{"compound": "NbP", "space_group": "I41md", "system": "-3% biaxial strain in the (110) plane, other dimensions held", "method": "PET-OMat-S (machine-learned potential)", "min. optical phonon freq. at Γ (imag. as negative) [cm^-1]": 187.2}
{"compound": "FeWN₂", "space_group": "P6₃/mmc, no. 194", "method": "DFT-r2SCAN", "calculated density [g/cm3]": 11.32, "decomposition energy (negative if stable) [meV/atom]": -13, "cohesive energy Ec [eV per atom]": 5.96, "DOS at the Fermi level [per eV per atom]": 0.33}
{"compound": "Zr4N3H", "space_group": "Pm-3m", "method": "linear response in PBEsol", "electron-phonon coupling constant": 0.68}
{"compound": "Cu₂ThN₂", "space_group": "I4₁/amd, no. 141", "system": "spin-unpolarized", "method": "r2SCAN+rVV10", "incompressibility [GPa]": 161}
{"compound": "PaRuSn", "space_group": "F4̄3m, no. 216", "method": "DFT-r2SCAN", "remark": "the magnetic order is undecided", "net spin moment [μB/atom]": 0.21}
{"compound": "PdPt₃", "space_group": "Pmmm, no. 47", "method": "DFT-PBE", "electronic density of states near the Fermi level (within about 0.2 eV) [states/eV per atom]": 1.792, "mean Fermi velocity ⟨vF⟩ [10⁵ m/s]": 3.056}
{"compound": "Re₄P", "space_group": "P6₃/mmc, no. 194", "method": "DFT-PBE", "formation enthalpy [eV per atom]": -0.08}
{"compound": "RbAgO₂", "space_group": "Pmmm, no. 47", "method": "r2SCAN+rVV10", "calculated density [g/cm3]": 5.58, "decomposition energy (negative if stable) [meV/atom]": -28, "cohesive energy Ec [eV per atom]": 3.21}
{"compound": "WMoSSe3", "space_group": "Pmn21", "system": "+1% biaxial strain in the (010) plane, other dimensions held", "method": "GFN1-xTB (tight binding)", "conduction-band effective mass [mₑ]": 0.79}
{"compound": "NdFeO₃ (neodymium orthoferrite)", "space_group": "R3̄c, no. 167", "method": "DFT-r2SCAN", "cell volume per atom [Å³/atom]": 11.8, "observed": "NdFeO3 (Pnma): volume = 11.82 Å³/atom (293 K, diffraction)"}
{"compound": "inverse trirutile Cr₂WO₆", "space_group": "P4₂/mnm, no. 136", "method": "DFT-PBE", "calculated density [g/cm3]": 6.73, "decomposition energy (negative if stable) [meV/atom]": 12, "cohesive energy Ec [eV per atom]": 5.98, "observed": "density = 6680 kg/m³"}
{"compound": "Mo₂ReAlSi₅", "space_group": "I4mm, no. 107", "method": "DFT-r2SCAN", "calculated band gap Eg [eV]": 0.00}
{"compound": "CdZnTe₂", "space_group": "P4̄m2, no. 115", "method": "PBEsol0", "calculated smallest direct gap [eV]": 2.311}
{"compound": "PbCN₂ (lead cyanamide)", "space_group": "C2/m, no. 12", "method": "DFT-r2SCAN", "m*e along the lightest axis [mₑ]": 0.47, "heaviest principal electron mass [mₑ]": 0.71, "electron DOS mass [mₑ]": 0.58, "energy of the next band above the CBM at the same k-point, relative to the CBM [eV]": 0.76, "closest approach in energy of the next band to the lowest conduction band in the vicinity of the CBM [eV]": 0.67, "mh* along the lightest direction [mₑ]": 0.35}
{"compound": "NaSrBiO₃", "space_group": "P3₁, no. 144", "method": "r2SCAN+rVV10", "calculated density [g/cm3]": 6.37, "cohesive energy Ec [eV per atom]": 4.38}
{"compound": "cubic Laves phase CaAl₂", "method": "phonons alone in PBEsol, at 300 K", "electron mean free path λ (300 K) [nm]": 11.3}